Computed values

According to hybrid DFT (HSE06), 2H-MoTe$_2$ has a calculated energy gap of 1.20 eV. Experimentally, it has a band gap of 0.88 eV (2H, 300 K, infrared measurement at ambient conditions). At the DFT (r2SCAN) level, Ni$_6$SnAs [P4/mmm, No. 123] shows an unscreened intraband plasma energy of 2.92 eV, an unscreened plasma energy (minimum over polarisation directions) of 2.59 eV, a lowest-energy plasmon of 17.61 eV, a LSPR quality factor −ε′/ε″ (λ = 633 nm) of 0.58, a solar absorptance at zero transmittance of 37 % and a fraction of daylight transmitted by a 10-nm-thick film of 25 %. According to hybrid DFT (HSE06), InGaS$_3$ [Cc, No. 9] has an average volume per atom of 24.9 Å³/atom. At the rVV10 level, a sheet of Pd5BiSe2 [I4/mmm] (3 layers) shows a cleaving energy of 0.63 J m⁻². At the r²SCAN+SOC level, ZnSnAsP [Cc, No. 9] (remark: The undoped crystal's own electrons and holes change the coefficient by 10 μV/K or more up to 10¹⁸ per cm³ at 900 K, and the second set's often at heavier doping and lower temperature too. Those values hang on the gap, and on giving electrons and holes the same relaxation time. r2SCAN usually makes a gap too narrow. HSE06 gives these bands a gap of 1.14 eV) shows an intrinsic Seebeck coefficient along the direction of highest electrical conductivity at 600 K of -325 μV/K, an intrinsic Seebeck coefficient along the direction of highest electrical conductivity at 900 K of -210 μV/K, an intrinsic Seebeck coefficient along the second most conductive axis at 600 K of -438 μV/K, an intrinsic Seebeck coefficient along the second most conductive axis at 900 K of -280 μV/K, an undoped Seebeck coefficient along the third-best conducting direction at 600 K of -484 μV/K and an undoped Seebeck coefficient along the third-best conducting direction at 900 K of -309 μV/K. At the r²SCAN+rVV10 level, Ga$_7$Te$_{10}$ [R32, No. 155] shows a valence-band separation E$_{v1}$ − E$_{v2}$ of 0.10 eV. At the r²SCAN+U level, layered LiCoO2 [R-3m] shows a convex hull distance ΔE$_{hull}$ of 0.0 meV atom⁻¹ and a density ρ of 5.10 g/cm³. As measured, it has a density of 5.05 g/cm³ (layered rhombohedral). At the DFT (r2SCAN) level, Y$_2$ReTc$_3$ [P6$_3$/mmc, No. 194] shows a density ρ of 9.90 g/cm³, a ΔE vs. competing phases of 10 meV atom⁻¹, a cohesive energy per atom of 5.94 eV atom⁻¹ and a DOS(E$_F$) of 1.05 per eV per atom. According to DFT (r2SCAN), Zn$_3$TeO$_6$ [C2/c, No. 15] has a rigidity modulus of 55 GPa and a Young's modulus (Y) of 145 GPa. At the r²SCAN+rVV10 level, FrAg$_4$Cl$_7$ [Immm, No. 71] shows a nearest-neighbour Ag–Cl distance of 2.45 Å and a nearest-neighbour Fr–Cl distance of 3.63 Å. According to MACE-MPA-0 (machine-learned potential), Co$_7$Ni$_5$ [Pmm2, No. 25] (+3% [001] uniaxial strain) has an average volume per atom of 11.1 Å³/atom. At the r²SCAN with HSE06 band edges level, Li incorporated on the Be sublattice ($\mathrm{Li_{Be}}$) in Ag$_2$BeSnS$_4$ [I$\bar{4}$, No. 82] (at the allowed chemical potentials that minimize its formation energy) shows a defect formation enthalpy with the Fermi energy at midgap of 0.28 eV.